DFT results

crystal; space group; case; functional; remark; result; observed
1T-NbTe2; P-3m1; -; rVV10; -; "density 6.896 g/cm³; mean distance to the nearest neighbour 2.841 Å; lattice constant a 3.742 Å; lattice constant c 6.912 Å; mean distance from the Nb site to its 6 nearest neighbours 2.841 Å"; "NbTe2 (C2/m): density = 7.6 g/cm³; NbTe2 (P-3m1): a = 3.66 Å (nanostructure)"
Cr3Fe2N; P4_12_12; -; HSE06; -; calculated band gap 0.0 eV; -
LaY5Au6; Cmmm; -; r2SCAN; -; "states at the Fermi level per eV per atom of its element (La 5d) 0.89; states at the Fermi level per eV per atom of its element (La 4f) 0.12; states at the Fermi level per eV per atom of its element (Y 4d) 0.71; states at the Fermi level per eV per atom of its element (Au 5d) 0.084"; -
MnAuSb; F-43m; -; r2SCAN; -; "interband ε2 (0.5 eV) 20; interband ε2 (0.75 eV) 16; interband ε2 (1 eV) 25; interband ε2 (1.25 eV) 25; interband ε2 (1.5 eV) 23; interband ε2 (2 eV) 19"; -
vysotskite (PdS); P42/m; P on S's site; r2SCAN with HSE06 band edges; -; "transition level above valence band (+1/0) 0.67 eV; transition level below conduction band (+1/0) 0.18 eV; transition level above valence band (0/-1) 0.79 eV; transition level below conduction band (0/-1) 0.06 eV"; -
Se(10-10) on WSe2(0001); -; -; r2SCAN+rVV10 with HSE06 band edges; -; "valence offset (film less substrate) -0.250 eV; conduction offset (film less substrate) -0.0903 eV"; -
rock-salt TbN (311); -; top layer a half-occupied layer of Tb, then N, from the bulk band edges; r2SCAN; 4f levels left out; surface ionization energy 2.5 eV; -
Ca2C3; C2/m; -; r2SCAN+rVV10; -; volume 14 Å³/atom; -
Pb2Cd3(SeO3)4I2; P2/c; -; r2SCAN; -; "electrons per atom (filled shells, Pb 6s) 1.9; band centre from the valence band top (filled shells, Pb 6s) -6.00 eV; electrons per atom (filled shells, Pb 6p) 1.1; band centre from the valence band top (filled shells, Pb 6p) -3.21 eV; electrons per atom (filled shells, Cd 4d) 9.9; band centre from the valence band top (filled shells, Cd 4d) -6.83 eV"; -
Ta8Rh; I4/mmm; -; PBEsol + spin-orbit coupling; -; phonon-limited resistivity at 300 K 21 μΩ cm; -
KAcCoO4; P21/m; -; r2SCAN+U; -; mean spins with what they induce (Co) 5 μB; -
C11H18Cl2N4OZn; P-1; -; r2SCAN+rVV10; -; "hole mass (at 9° from [1−10]) 9.1 m_e; hole mass (at 15° from [110]) 20 m_e"; -
NaAuC2; P4/mmm; (110) surface, 5.3 Å film; HSE06; -; "mean distance to the nearest neighbour 1.789 Å; distance between the film's outermost nuclei 2.882 Å; shortest distance between two atoms 1.236 Å"; -
gahnite (ZnAl2O4); -; vacancy on the O sublattice; HSE06; further charges may be stable; emission width at 300 K (electron capture at charge +2) 0.78 eV; -
cubic Ca3N2; -; at 300 K; r2SCAN; -; "isotopically pure lattice thermal conductivity 6.9 W/(m K); isochoric heat capacity 1.92 MJ/(m³ K); heat capacity weighted anharmonic linewidth percent of frequency 2.2; cubic forces at classical thermal displacements percent of harmonic 15"; -
Bi3InSn2Se8; C2/m; In vacancy; HSE06; further charges may be stable; "transition level above valence band (+3/-3) 0.28 eV; transition level below conduction band (+3/-3) 0.37 eV"; -
Ti2Mn3Ga; P63/mmc; -; r2SCAN; With all its spins parallel, the crystal lies 194 meV per spin above this order in r2SCAN, which is far more than in the model. So its spins don't follow the model, and none of these values can be relied on; mean spins within spheres (Mn) 2.92 μB; -
La3CuSiS7; P6_3; Si-site P, in the growth that favours it most; r2SCAN with HSE06 band edges; -; formation energy with Fermi level in mid gap -0.20 eV; -
Pt3Sn(111)/Ga2O3(0001) (corundum type); -; -; r2SCAN+rVV10; this method failed a lab check: a work of adhesion's change between two substrates; "work of separation 1.28 J/m²; work of adhesion (at most twice the metal's surface energy) 1.28 J/m²; contact angle 104 degrees"; -
Au4In3Sb; Pmm2; -; r2SCAN; -; formation energy -0.2 eV/atom; -
RaCaScPO6; F-43m; -; PET-MAD-S 1.6 (machine-learned potential); -; lowest optical phonon at the zone centre (negative if imaginary) 97.23 cm⁻¹; -
amorphous AsTeSe (atomic ratio As:Te:Se = 39:9:52); -; -; r2SCAN+rVV10; a learned potential made the glass; density 4.65 g/cm³; -
antiperovskite Lu3InN; Pm-3m; -; r2SCAN; metallic, and in good metals electrons carry most of the heat; "electronic thermal conductivity by Wiedemann Franz at 300 K 32 W/(m K); bulk over shear modulus 1.30; longitudinal sound speed 4.42 km/s; transverse sound speed 2.72 km/s; mean sound speed 3.00 km/s; Debye temperature 328 K; minimum lattice thermal conductivity 0.74 W/(m K)"; -
HfTe4Cl6; P-1; -; r2SCAN+rVV10; -; volume 30 Å³/atom; volume = 30.88 Å³/atom (diffraction)